First-principles data

Within r2SCAN+rVV10, palladium osmium sulfide (PdOsS$_{3}$) (P2/m, No. 10) is found to have a formation enthalpy of -0.43 eV atom⁻¹.
Ag$_{2}$CdSnTe$_{3}$Se (Cm, No. 8) was studied in PET-MAD-S 1.6 (machine-learned potential), where its lowest zone-center optical phonon frequency (negative if imaginary) equals 30.84 cm⁻¹.
Within r2SCAN+rVV10, a GeAsTe$_{3}$(10$\bar{1}$3) slab (P$\bar{3}$1m, No. 162) (Te termination above Te, half a plane of Ge, Te, As, Te and Te, from the bulk band edges) is found to have a surface electron affinity of 4.35 eV.
La$_{2}$Se$_{2}$S (Ibam, No. 72) was studied in r2SCAN+rVV10 shifted to the HSE06 gap, where its long-wavelength refractive index equals 2.57, its high-frequency dielectric constant ε$_{∞}$ equals 6.63, its index of refraction at 589 nm equals 2.80, its optical anisotropy Δn in the long-wavelength limit equals 0.053, its birefringence at 589 nm equals 0.063 and its absorption threshold for vertical transitions at α = 1 μm⁻¹ equals 2.38 eV.
Within HSE06 hybrid DFT, cubic BAs (F-43m) is found to have a cell volume per atom of 13.6 Å³ per atom. In the lab, it shows a volume of 13.63 Å³/atom (diffraction).
Within r2SCAN+rVV10, barium iridium germanide (BaIrGe) (P4/nmm, No. 129) is found to have a second-order elastic constant C$_{11}$ of 121 GPa, a second-order elastic constant C$_{12}$ of 31.9 GPa, a second-order elastic constant C$_{13}$ of 14.9 GPa, a second-order elastic constant C$_{33}$ of 25.9 GPa, a second-order elastic constant C$_{44}$ of 9.6 GPa and a second-order elastic constant C$_{66}$ of 61.4 GPa.
discandium carbide (Sc$_{2}$C) (P$\bar{3}$m1, No. 164) was studied in r2SCAN meta-GGA, where its interband contribution to ε$_{2}$ at 3 eV equals 7.1 and its interband contribution to ε$_{2}$ at 5 eV equals 5.8.
O 1s core electrons in Zn$_{2}$Ge$_{3}$O$_{8}$ (P4$_{3}$32, No. 212) was studied in HSE06 hybrid DFT, where its core-electron binding energy (CEBE) measured from the VB top equals 527.07 eV.
Within DFT (PBEsol), distrontium iridium tetroxide (Sr$_{2}$IrO$_{4}$) (P2/m, No. 10) is found to have a v$_{L}$ (polycrystal) of 4.845 km s⁻¹, a transverse acoustic velocity v$_{T}$ in polycrystalline form of 2.661 km s⁻¹ and a Debye characteristic temperature from elastic data of 347.0 K.
Within r2SCAN meta-GGA, BiIrS2 (R-3m) is found to have an average interband dielectric loss factor ε″ over the 800–2500 nm band of 6.5.
Within r2SCAN with HSE06 band edges, a missing Sn atom in Zn$_{2}$SnSiP$_{4}$ (I$\bar{4}$, No. 82) (remark: further charges may be stable) is found to have a N$_{unpaired}$ (q = +2) of 0.00, a N$_{unpaired}$ (q = +1) of 1, a N$_{unpaired}$ (q = 0) of 0.00, a N$_{unpaired}$ (q = -3) of 1 and a N$_{unpaired}$ (q = -4) of 0.00.
La$_{3}$SbN$_{2}$ (Pmmn, No. 59) was studied in r2SCAN meta-GGA, where its rms vibrational amplitude of lanthanum along a single axis at T = 298 K equals 0.096 Å, its rms vibrational amplitude of antimony along a single axis at T = 298 K equals 0.103 Å and its rms vibrational amplitude of nitrogen along a single axis at T = 298 K equals 0.097 Å.
Within r2SCAN meta-GGA, ThSiS (I4/mmm) (remark: metallic, and in good metals electrons carry most of the heat) is found to have a K/μ of 1.60, a longitudinal elastic wave velocity (v$_{l}$) of 5.18 km s⁻¹, a transverse wave speed c$_{T}$ of 3.03 km s⁻¹, a Debye-averaged speed of sound of 3.36 km s⁻¹, a characteristic Debye temperature Θ of 357 K and a minimum lattice thermal conductivity of 0.80 W/m-K.
amorphous Zr-La-O (cation ratio Zr:La = 78:22) was studied in r2SCAN+rVV10 (remark: a learned potential made the glass), where its density ρ equals 5.75 g cm⁻³.
Within r2SCAN meta-GGA, PaRu2Au (P4/mmm) is found to have an optical reflectivity R at 450 nm of 46 %, an optical reflectivity R at 550 nm of 50 %, an optical reflectivity R at 633 nm of 51 % and an optical reflectivity R at 650 nm of 51 %.
Within HSE06 hybrid DFT, HfZnBi intermetallic (I4/mmm, No. 139) is found to have a near-Fermi-level density of states (DOS, window half-width ≈ 0.2 eV) of 0.377 states/eV per atom.
Within r2SCAN+rVV10, NaCl-type terbium monotelluride (100) on monoclinic copper germanium sulfide (010) is found to have a shortest distance across the interface of 2.63 Å and an interface dipole barrier of -1.45 eV.
Within PET-OMat-S (machine-learned potential), nickel monogermanide (NiGe) (P6$_{3}$/mmc, No. 194) is found to have a total energy with respect to the P213 structure of -99.58 meV/atom.
Within r2SCAN meta-GGA, Zr$_{4}$RhPd intermetallic (P4/mmm, No. 123) is found to have an interband contribution to ε$_{2}$ at 3 eV of 14 and an interband contribution to ε$_{2}$ at 5 eV of 11.
Within DFT (PBEsol), platinum nickel silicide (PtNiSi) (F$\bar{4}$3m, No. 216) is found to have a K$_{0}$ of 211 GPa.
Within r2SCAN meta-GGA, the (110) surface of ScZr2 (Cmcm) (ending in ScZr over 2 Zr) is found to have a surface energy γ of 1.52 J m-2.
Within r2SCAN meta-GGA, TmBi$_{2}$O$_{4}$Cl (P4/mmm, No. 123) is found to have a formation enthalpy of -2.27 eV atom⁻¹.
aluminum gallium oxide (AlGaO$_{3}$) (C2/c, No. 15) was studied in DD-r2SCANH, where its calculated lowest direct band-gap energy E$_{dir}$ equals 6.518 eV. Experiment gives AlGaO3 (alloy, R-3c) a band gap of 6.45 eV (film, XPS energy-loss onset).
Within r2SCAN+rVV10, a GeI$_{2}$Cl$_{2}$(100) slab (C2/c, No. 15) is found to have a surface energy γ of 0.09 J m-2.
Ba2(CO3)F2 (Pbcn) (at 300 K) was studied in r2SCAN meta-GGA, where its median mean free path of heat-carrying phonons equals 10 nm and its κ-weighted median phonon speed equals 2.0 km s⁻¹.
Within r2SCAN meta-GGA, RbTlCO3 (C2/m) is found to have an energy above the convex hull of 4 meV/atom, a cohesive energy (E$_{coh}$) of 4.71 eV atom⁻¹, a density ρ of 4.91 g cm⁻³ and a formation energy with SOC of -1.527 eV atom⁻¹.
Within HSE06 hybrid DFT, nickel rhodium sulfide (NiRhS$_{4}$) (P2$_{1}$/c, No. 14) is found to have a calculated lowest direct bandgap of 0.45 eV.
yttrium scandium gold germanide (YScAu$_{2}$Ge$_{2}$) (P3m1, No. 156) (ε$_{biax}$ = +1.6% in the (0001) plane) was studied in DFT (PBEsol), where its E(ε) − E(0) equals 7.527 meV/atom and its direction-averaged in-plane stress σ$_{ip}$ (positive for tension) equals 3.836 GPa.
Within optPBE-vdW, a film, in (0001) orientation, of Y$_{4}$Ru$_{2}$Ag intermetallic (approximately 8 Å thick, indexed in the ordered unit cell, with La on the outermost Y sites) is found to have a near-Fermi-level density of states (DOS, window half-width ≈ 0.2 eV) of 0.557 states/eV per atom.
Ta$_{2}$AlC MAX phase (5 GPa) was studied in r2SCAN+SOC, where its near-Fermi-level density of states (DOS, window half-width ≈ 0.2 eV) equals 0.317 states/eV per atom.
potassium iron chloride (K$_{3}$FeCl$_{5}$) (I422, No. 97) was studied in r2SCAN+U+rVV10, where its average QTAIM atomic volume of K equals 20.9 Å3, its average QTAIM atomic volume of Fe equals 13.2 Å3 and its average QTAIM atomic volume of Cl equals 33.3 Å3.
cesium lithium zirconium fluoride (CsLiZrF$_{6}$) (P312, No. 149) was studied in r2SCAN+D3(BJ)-ATM, where its cell volume per atom equals 18.4 Å³ per atom.